{"compound": "NbAs", "space_group": "I41md", "method": "PBEsol", "lowest optical-branch frequency at the BZ center (negative for an imaginary mode) [cm⁻¹]": 150.2, "mean coefficient of linear thermal expansion at T = 300 K [ppm/°C]": 6.192, "overall Grueneisen parameter (T = 300 K)": 1.482, "heat capacity Cp at 300 K [J/(mol K)]": 45.94, "S(298.15 K) [J/(mol K)]": 53.62, "expt.": "heat capacity = 46.08 J/(mol K) (Weyl semimetal phase, single crystal, 300 K, thermal relaxation calorimetry)"}
{"compound": "KTh2Te6", "space_group": "No. 38", "method": "PBEsol, quasi-harmonic to first order, at constant pressure", "Cp at 300 K (PBEsol) [J/(mol K)]": 225.0}
{"compound": "NaCo2O4", "space_group": "No. 12", "system": "double counting: following, kelvin: 600", "method": "PBEsol+DMFT at 600 K, paramagnetic", "Eg (DMFT, paramagnetic) [eV]": 0.0, "DMFT mass enhancement 1/Z": 1.7, "DMFT electronic specific heat coefficient per formula unit [mJ/(mol K²)]": 21.0, "largest persistent on-site moment along one axis in the paramagnetic DMFT solution [μ_B]": 0.4, "max. local √⟨m_z²⟩ (DMFT) [μ_B]": 1.32, "expt.": "NaCo2O4 (P63/mmc): Sommerfeld coefficient = 49.98 mJ/(mol K²) (approximate value)"}
{"compound": "tantalum monoarsenide (TaAs)", "space_group": "No. 109", "method": "PET-OMAD-S (machine-learned potential)", "lowest optical-branch frequency at the BZ center (negative for an imaginary mode) [cm⁻¹]": 120.8, "mean coefficient of linear thermal expansion at T = 300 K [ppm/°C]": 6.690, "overall Grueneisen parameter (T = 300 K)": 1.573, "heat capacity Cp at 300 K [J/(mol K)]": 46.86, "S(298.15 K) [J/(mol K)]": 61.64}
{"compound": "B2 YZn", "method": "PBEsol", "mean coefficient of linear thermal expansion at T = 300 K [ppm/°C]": 12.11, "overall Grueneisen parameter (T = 300 K)": 1.257, "heat capacity Cp at 300 K [J/(mol K)]": 50.62, "S(298.15 K) [J/(mol K)]": 83.98}
{"compound": "BaMg2F6", "space_group": "No. 193", "method": "PBEsol, harmonic", "ω_upper/ω_lower for the first phonon band gap (PBEsol, 1 if none)": 1, "phonon zero-point energy (ZPE) with the PBEsol functional [meV atom⁻¹]": 49.8, "phonon entropy at 298 K calculated with the PBEsol functional [J/(mol K)]": 225.0, "harmonic Cv(298 K) from PBEsol [J/(mol K)]": 190.8}
{"compound": "NiRh2Se4", "space_group": "No. 12", "method": "PBEsol+DMFT at 600 K with a fixed double counting", "percentage of magnetic-ion-derived states at the poorer edge of the DMFT gap Eg, reported as 0 if Eg is zero or set by a wide band [%]": 0.0, "electronic heat capacity coefficient by DMFT [mJ/(mol K²)]": 16.1}
{"compound": "sodium monoxide (Na2O)", "space_group": "No. 225", "method": "PET-OMAD-S (machine-learned potential)", "mean coefficient of linear thermal expansion at T = 300 K [ppm/°C]": 26.16, "overall Grueneisen parameter (T = 300 K)": 1.421, "heat capacity Cp at 300 K [J/(mol K)]": 69.42, "S(298.15 K) [J/(mol K)]": 76.56, "expt.": "heat capacity = 68.2 J/(mol K) (C1 type, 298 K), standard entropy = 72.8 J/(mol K) (298 K)"}
{"compound": "NiMnF6", "space_group": "No. 148", "method": "harmonic phonons (r2SCAN+U, with PBE+U's Born charges)", "centroid of the r2SCAN+U phonon DOS [cm⁻¹]": 327, "maximum phonon frequency ω_max calculated with r²SCAN+U [cm⁻¹]": 711, "phonon zero-point energy EZP from r2SCAN with a Hubbard U correction [meV atom⁻¹]": 60.9, "vibrational heat capacity Cv at 298 K from r2SCAN+U harmonic phonons [J/(mol K)]": 159.2}
{"compound": "NaAu2Si2", "space_group": "I4/mmm", "method": "PBEsol, quasi-harmonic to first order, at constant pressure, with the electrons' part, if any", "Cp at 300 K (PBEsol) [J/(mol K)]": 121.5}
{"compound": "RbLa2CuTeS3", "space_group": "No. 63", "system": "element: Rb", "method": "PBEsol, harmonic, at constant volume", "harmonic Cv(298 K) from PBEsol [J/(mol K)]": 189.6}
{"compound": "WMo2", "space_group": "No. 139", "method": "PBEsol", "lowest optical-branch frequency at the BZ center (negative for an imaginary mode) [cm⁻¹]": 162.3, "mean coefficient of linear thermal expansion at T = 300 K [ppm/°C]": 4.796, "linear thermal expansion coefficient perpendicular to the c axis at 300 K [ppm/°C]": 4.778, "linear thermal expansion coefficient parallel to the c axis at 300 K [ppm/°C]": 4.832, "overall Grueneisen parameter (T = 300 K)": 1.676, "heat capacity Cp at 300 K [J/(mol K)]": 71.55}
{"compound": "YPd2Si2", "space_group": "No. 139", "method": "PBEsol", "lowest optical-branch frequency at the BZ center (negative for an imaginary mode) [cm⁻¹]": 110.3, "mean coefficient of linear thermal expansion at T = 300 K [ppm/°C]": 10.61, "overall Grueneisen parameter (T = 300 K)": 1.964, "heat capacity Cp at 300 K [J/(mol K)]": 117.35, "S(298.15 K) [J/(mol K)]": 152.80}
{"compound": "Mg4Rh6AlP6", "space_group": "No. 229", "method": "a learned potential, quasi-harmonic to first order, at constant pressure, on a structure that the potential relaxed and DFT didn't", "Cp at 300 K (MLIP) [J/(mol K)]": 384}
{"compound": "LuCuTe2", "space_group": "No. 10", "method": "PET-MAD, harmonic (on a structure that the potential relaxed and DFT didn't)", "edge ratio ν_high/ν_low of the lowest-lying vibrational band gap predicted by an ML potential (1 for a gapless spectrum)": 1, "ZPE (MLIP) [meV atom⁻¹]": 19.5, "MLIP vibrational entropy S_vib at 298 K [J/(mol K)]": 180.0, "MLIP harmonic CV(298 K) [J/(mol K)]": 97.2}
{"compound": "WC-type zirconium monotelluride (ZrTe)", "method": "PBEsol", "lowest optical-branch frequency at the BZ center (negative for an imaginary mode) [cm⁻¹]": 207.6, "mean coefficient of linear thermal expansion at T = 300 K [ppm/°C]": 8.284, "overall Grueneisen parameter (T = 300 K)": 1.497, "heat capacity Cp at 300 K [J/(mol K)]": 48.20, "S(298.15 K) [J/(mol K)]": 68.26}
{"compound": "MgPd6BBi", "space_group": "No. 131", "method": "a learned potential, quasi-harmonic to first order, at constant pressure, on a structure that the potential relaxed and DFT didn't", "Cp at 300 K (MLIP) [J/(mol K)]": 212.4}
{"compound": "YbNiIn4", "space_group": "Cmcm", "system": "element: Ni", "method": "a learned potential, harmonic, at constant volume, on a structure that the potential relaxed and DFT didn't", "MLIP harmonic CV(298 K) [J/(mol K)]": 145.8}
{"compound": "zinc-blende ZnS", "space_group": "No. 216", "method": "PBEsol", "mean coefficient of linear thermal expansion at T = 300 K [ppm/°C]": 6.683, "overall Grueneisen parameter (T = 300 K)": 0.819, "heat capacity Cp at 300 K [J/(mol K)]": 45.18, "S(298.15 K) [J/(mol K)]": 58.56, "expt.": "linear thermal expansion coefficient = 6.5 10⁻⁶/K (zincblende, 298 K), Grüneisen parameter = -0.14 (zincblende, low-temperature limit, from thermal expansion), heat capacity = 45.19 J/(mol K) (sphalerite, 298.15 K), standard entropy = 57.7 J/(mol K) (sphalerite, 298.15 K)"}
{"compound": "LiCoNbSe4", "space_group": "No. 160", "method": "PBEsol, harmonic, at constant volume", "harmonic Cv(298 K) from PBEsol [J/(mol K)]": 162.4}
{"compound": "smithsonite (zinc(II) carbonate) (ZnCO3)", "method": "PBEsol", "lowest optical-branch frequency at the BZ center (negative for an imaginary mode) [cm⁻¹]": 149.8, "mean coefficient of linear thermal expansion at T = 300 K [ppm/°C]": 10.87, "overall Grueneisen parameter (T = 300 K)": 1.460, "heat capacity Cp at 300 K [J/(mol K)]": 80.05, "S(298.15 K) [J/(mol K)]": 80.85, "expt.": "linear thermal expansion coefficient = 23.51 10⁻⁶/K (calcite type, along c, 298 K), heat capacity = 80.08 J/(mol K) (298 K), standard entropy = 82.4 J/(mol K) (298 K)"}
{"compound": "marcasite-type RuP2", "space_group": "Pnnm", "method": "PBEsol", "lowest optical-branch frequency at the BZ center (negative for an imaginary mode) [cm⁻¹]": 191.3, "mean coefficient of linear thermal expansion at T = 300 K [ppm/°C]": 4.787, "overall Grueneisen parameter (T = 300 K)": 1.229, "heat capacity Cp at 300 K [J/(mol K)]": 62.13, "S(298.15 K) [J/(mol K)]": 57.42}
{"compound": "YIr2P2", "space_group": "No. 164", "method": "PBEsol, quasi-harmonic to first order, at constant pressure, with the electrons' part, if any", "Cp at 300 K (PBEsol) [J/(mol K)]": 115.0}
{"compound": "fcc iridium (Ir)", "space_group": "No. 225", "method": "PBEsol", "mean coefficient of linear thermal expansion at T = 300 K [ppm/°C]": 6.076, "overall Grueneisen parameter (T = 300 K)": 2.464, "heat capacity Cp at 300 K [J/(mol K)]": 24.87, "S(298.15 K) [J/(mol K)]": 35.03, "expt.": "linear thermal expansion coefficient = 6.5 10⁻⁶/K (273 to 373 K), Grüneisen parameter = 1.97, heat capacity = 25.1 J/(mol K) (273 to 373 K, mean over range), standard entropy = 36 J/(mol K) (298 K)"}
{"compound": "AgBiOSe", "space_group": "No. 129", "method": "PBEsol, harmonic", "band-edge ratio f_high/f_low of the first phonon stop band (PBEsol, 1 in the absence of a gap)": 1.37, "phonon zero-point energy (ZPE) with the PBEsol functional [meV atom⁻¹]": 29.5, "phonon entropy at 298 K calculated with the PBEsol functional [J/(mol K)]": 155.6}
{"compound": "LiMnGeF7", "space_group": "No. 3", "method": "a learned potential, harmonic, on a structure that the potential relaxed and DFT didn't", "edge ratio ν_high/ν_low of the lowest-lying vibrational band gap predicted by an ML potential (1 for a gapless spectrum)": 1, "ZPE (MLIP) [meV atom⁻¹]": 59.0, "MLIP vibrational entropy S_vib at 298 K [J/(mol K)]": 219}
{"compound": "LaB2C2", "space_group": "No. 127", "method": "PBEsol, quasi-harmonic to first order, at constant pressure, with the electrons' part, if any", "Cp at 300 K (PBEsol) [J/(mol K)]": 73.5}
{"compound": "columbium (Nb)", "space_group": "No. 229", "system": "under an applied pressure of 3 GPa", "method": "PBE", "mean coefficient of linear thermal expansion at T = 300 K [ppm/°C]": 7.100, "overall Grueneisen parameter (T = 300 K)": 1.650, "heat capacity Cp at 300 K [J/(mol K)]": 25.11, "S(298.15 K) [J/(mol K)]": 35.73, "expt.": "Nb (A2 (bcc), Im-3m) at ambient pressure: linear thermal expansion coefficient = 7.31 10⁻⁶/K (273 to 373 K); Nb (Im-3m) at ambient pressure: Grüneisen parameter = 1.68 (at normal volume (V/V0 = 1)), heat capacity = 25 J/(mol K) (293 K); Nb (bcc, Im-3m) at ambient pressure: standard entropy = 36.5 J/(mol K) (298 K, uncertain)"}
{"compound": "Ba2Si", "space_group": "Pnma", "method": "PBEsol", "lowest optical-branch frequency at the BZ center (negative for an imaginary mode) [cm⁻¹]": 38.57, "mean coefficient of linear thermal expansion at T = 300 K [ppm/°C]": 15.71, "overall Grueneisen parameter (T = 300 K)": 1.073, "heat capacity Cp at 300 K [J/(mol K)]": 73.98, "S(298.15 K) [J/(mol K)]": 140.97}
{"compound": "B2 rhodium aluminide (RhAl)", "method": "PBEsol", "mean coefficient of linear thermal expansion at T = 300 K [ppm/°C]": 8.638, "overall Grueneisen parameter (T = 300 K)": 1.950, "heat capacity Cp at 300 K [J/(mol K)]": 45.44, "S(298.15 K) [J/(mol K)]": 49.84}
{"compound": "HfIrGe", "space_group": "No. 62", "system": "element: Ge", "method": "PBEsol, harmonic", "ω_upper/ω_lower for the first phonon band gap (PBEsol, 1 if none)": 1.28, "phonon zero-point energy (ZPE) with the PBEsol functional [meV atom⁻¹]": 27.7, "phonon entropy at 298 K calculated with the PBEsol functional [J/(mol K)]": 110.1, "PBEsol germanium phonon band center [cm⁻¹]": 217, "germanium mean force constant ⟨F⟩ calculated with PBEsol [N/m]": 218, "PBEsol rms displacement of Ge along one axis at 0 K [angstrom]": 0.036}
{"compound": "TaNbSn", "space_group": "No. 63", "system": "element: Sn", "method": "a learned potential, harmonic, on a structure that the potential relaxed and DFT didn't", "edge ratio ν_high/ν_low of the lowest-lying vibrational band gap predicted by an ML potential (1 for a gapless spectrum)": 1, "ZPE (MLIP) [meV atom⁻¹]": 28.4, "MLIP vibrational entropy S_vib at 298 K [J/(mol K)]": 103.5, "Sn-projected average phonon frequency ⟨ω⟩ (ML potential) [cm⁻¹]": 147, "one-dimensional root-mean-square displacement of tin at 298 K (MLIP) [angstrom]": 0.065}